[r²SCAN and HSE06] zinc-blende MnSe (F-43m): maximum longitudinal piezoelectric coefficient e_33* = 0.09 C m⁻², effective d_33 along the optimum direction = 2.3 pC/N, max. shear d coefficient = 4.0 pC/N, magnitude of the hydrostatic piezoelectric coefficient d_h = 0.0 pC/N, largest longitudinal piezoelectric voltage constant = 33.2 mV m/N, maximum piezoelectric coupling k² for the thickness mode = 0.2 %
[hybrid DFT (HSE06)] SnNi₆Zr (P4/mmm, No. 123): computed band gap = 0.00 eV
[DFT (r2SCAN)] Pt₉ZrSc₂ (P4/mmm, No. 123): unscreened intraband plasma energy = 4.12 eV, smallest principal value of unscreened ħω_p = 4.05 eV, lowest plasmon energy = 12.39 eV, solar absorptivity of the opaque material = 44 %, luminous transmittance T_lum for a 10 nm thin film = 11 %, width of the energy range where the principal components of Re ε differ in sign = 0.00 eV
[r²SCAN+rVV10] AuGeF6 (P-1): incompressibility = 35 GPa
[hybrid DFT (HSE06)] TlBe2MoF8 (R-3): computed direct gap E_g^dir = 4.96 eV
[r²SCAN+U+rVV10 shifted to the HSE06 gap] CoNiTlCl₆ (P312, No. 149): ordinary index n_o at 589 nm (E ⊥ c) = 2.16, refractive index along the c axis at 589 nm = 2.21
[DFT (r2SCAN)] IrAg₃F₈ (C2, No. 5) (remark: has imaginary modes; without LO-TO splitting): highest Γ-point phonon frequency = 588 cm⁻¹
[DFT (r2SCAN)] SnGa₄Au₃Sr₂ (P4̄m2, No. 115): Sn 5s PDOS per atom integrated over occupied states = 1.3, occupied Sn 5s band centre relative to E_F = -7.66 eV, Sn 5p PDOS per atom integrated over occupied states = 2.8, occupied Sn 5p band centre relative to E_F = -3.68 eV
[MS1] Cd₃PbS₄ (I4̄2m, No. 121): V/N = 28.1 Å³ per atom
[DFT (r2SCAN)] Ba2Pt6GaP (R-3m): ρ × λ (worst axis) = 137 ×10⁻¹⁶ Ω m²
[r²SCAN+U] Co₃O₂F₄ (P2₁/c, No. 14), at 300 K: median mean free path (MFP) of heat-conducting phonons = 17 nm, median heat-carrier speed = 3.1 km/s, median heat-carrier lifetime = 5.0 ps
[DFT (r2SCAN)] HfTiO4 (Cmmm): incompressibility = 232 GPa; vs experiment: HfTiO4 (columbite-type (alpha-PbO2), disordered cations, Pbcn): bulk modulus 147 GPa (ceramic, 300 K, high-pressure x-ray diffraction)